DFT results

crystal & symmetry & case & theory & remark & result & experiment \\
\hline
amorphous Be0.6Zr0.4O1.4 on 4H-SiC & - & - & DFT-r2SCAN & a learned potential made the glass & dielectric film density 4.107 g cm⁻³; optical permittivity of the dielectric 3.700 & - \\
PdPtCu2 & P4/mmm & - & WC & doubtful: the average over energy may be far from the value at the Fermi level itself, and can even change the other way & N(E) within ~0.4 eV of E$_F$ 1.156 states/eV per atom & - \\
TiNi$_3$Zn$_2$ & P4/mmm & - & DFT-r2SCAN & - & imaginary part of the interband dielectric function at 3 eV 13; imaginary part of the interband dielectric function at 5 eV 7.5 & - \\
Na2ZrF6 & P-31m & - & vdW-DF3-opt2 & - & E$_f$ -3.47 eV atom⁻¹ & - \\
Ba$_3$CaLa$_2$Cu$_6$O$_{13}$ & Cm & - & DFT-r2SCAN & - & convex hull distance ΔE$_{hull}$ 34 meV per atom; atomization energy per atom 5.11 eV atom⁻¹; density 6.15 g cm⁻³ & - \\
C$_{10}$H$_8$N$_2$O$_4$ & P2$_1$ & - & r2SCAN+rVV10 & - & valence-band hole effective mass at an angle of 9° to a 8.7 mₑ; b-axis hole effective mass 11 mₑ; hole effective mass m$_h$* at 9° from the (001) normal 25 mₑ & - \\
KSrNb$_2$O$_6$F & Immm & neutral vacant oxygen site ($\mathrm{Va_{O}}$) (site 2 of 4), pure-element reservoirs, 44-atom supercell & DFT-r2SCAN & - & formation energy 6.12 eV & - \\
NaLiMoBr6 & P-31c & - & r2SCAN+U+rVV10 & - & magnetic ordering (Curie) temperature 35 K; magnetic ordering temperature in the mean-field approximation 45 K; Curie-Weiss temperature θ$_{CW}$ 45 K; magnon band width 16 meV; spin-wave stiffness 93 meV Å²; exchange stiffness coefficient 0.30 pJ/m & - \\
Heusler HoPd₂Sn & - & - & DFT-r2SCAN & - & imaginary part of the interband dielectric function at 3 eV 6.7; imaginary part of the interband dielectric function at 5 eV 11 & - \\
film of YCu$_2$ on Ge (110) & - & - & DFT-r2SCAN & - & interface energy -0.72 J m-2 & - \\
Ni$_4$Ta$_2$O$_9$ & P-3c1 & - & r2SCAN+U & - & B/G 2.49; longitudinal speed of sound 6.17 km/s; transverse acoustic velocity 3.16 km/s; average sound speed v$_{avg}$ 3.54 km/s; characteristic Debye temperature Θ 480 K; minimum phonon thermal conductivity 1.4 W/m-K & - \\
CsRb$_2$VSe$_4$ & I-42m & - & r2SCAN+rVV10 & - & electron effective mass for density of states calculations 1.3 mₑ; conduction-band effective DOS at 300 K 3.6e+19 per cm³; energy separation between the two lowest conduction bands 0.03 eV; valence-band hole effective mass 1.5 mₑ; hole DOS mass m$_{dh}$ 1.5 mₑ; N$_v$ at 300 K 4.4e+19 per cm³ & - \\
Y$_3$Ge$_4$ & Cmcm & - & r2SCAN+rVV10 & - & E$_f$ -0.90 eV atom⁻¹ & - \\
TiVO$_4$ & Cmmm & - & DFT-r2SCAN & - & density 4.46 g cm⁻³; atomization energy per atom 6.39 eV atom⁻¹; density of states at the Fermi level 0.078 per eV per atom & - \\
TiNbVW & F-43m & - & DFT-r2SCAN & - & mean atoms-in-molecules (AIM) basin volume for Ti 11.1 Å^3; mean atoms-in-molecules (AIM) basin volume for Nb 17.1 Å^3; mean atoms-in-molecules (AIM) basin volume for V 12.8 Å^3; mean atoms-in-molecules (AIM) basin volume for W 23.9 Å^3 & - \\
USb2 & P4/nmm & +1% uniaxial strain along [110] & DFT-PBEsol & - & volume 25.8 Å3/atom & unstrained USb2 (P4/nmm): volume = 26.59 Å³/atom (diffraction) \\